Experimental results

formula	unit-cell volume (lab-measured)
Zr (BCC, Im-3m, 2 atoms per cell, above 862 C)	47.01 Å³, or 23.50 Å³ per atom
Po (simple cubic, Pm-3m, 1 atom, 298 K)	37.49 Å³, or 37.49 Å³ per atom
PbC2O3N8H6 (P21/c, Z = 4, 296 K, diffraction)	875.8 Å³, or 10.95 Å³ per atom
YbRh (CsCl type, Pm-3m, 2 atoms per cell, stoichiometric composition)	37.49 Å³, or 18.75 Å³ per atom
MnSb2O6 (P-31m, Z = 1, 298 K, diffraction)	109.5 Å³, or 12.16 Å³ per atom
Si2N2O (Cmc21, 20 atoms per cell, diffraction)	236.2 Å³, or 11.81 Å³ per atom
TlPd3 (I4/mmm, Z = 2, diffraction)	128.9 Å³, or 16.11 Å³ per atom
C (graphite, P63/mmc, 4 atoms per cell, 288 K, natural specimen, X-ray diffraction)	35.19 Å³, or 8.80 Å³ per atom
In5S5Cl (P21/m, 22 atoms per cell, diffraction)	520.4 Å³, or 23.65 Å³ per atom
Sc (P63/mmc, 2 atoms per cell, diffraction)	50 Å³, or 25.00 Å³ per atom
LaRu2 (cubic Laves phase, Fd-3m, Z = 8)	457.1 Å³, or 19.05 Å³ per atom
Rb3Bi (Fe3Al type (D0_3), Fm-3m, Z = 4)	704.5 Å³, or 44.03 Å³ per atom
Gd2Si3O3N4 (P-421m, 24 atoms per cell)	289.9 Å³, or 12.08 Å³ per atom
CeBRh3 (Pm-3m, Z = 1, diffraction)	72.83 Å³, or 14.57 Å³ per atom
AuHf2 (C11b, I4/mmm, 6 atoms per cell)	121.1 Å³, or 20.19 Å³ per atom
Zn2P2O7 (C2/c, Z = 4, diffraction)	482.4 Å³, or 10.96 Å³ per atom